Calculated properties

DD-PBE0+SOC run on AgAlSe2 (space group P42/m) finished: calculated band-gap energy = 3.96 eV [lab value: AgAlSe2 (I-42d): band gap 2.7 eV (powder, diffuse reflectance)]
r2SCAN+rVV10 run on orthorhombic MgBeTe2 (space group Pmn2_1) finished: elastic constant C44 = 30.4 GPa, elastic constant C55 = 28.2 GPa, elastic constant C66 = 14.1 GPa
r²SCAN run on (20-1)-oriented monoclinic Ba2Cd(BO3)2 surface (space group C2/m), top layer O, then B finished: outward relaxation of surface O atoms relative to the slab center = -0.10 Å
GGA-PBEsol run on orthorhombic Hg6S5Se (space group C222) finished: compression modulus = 59 GPa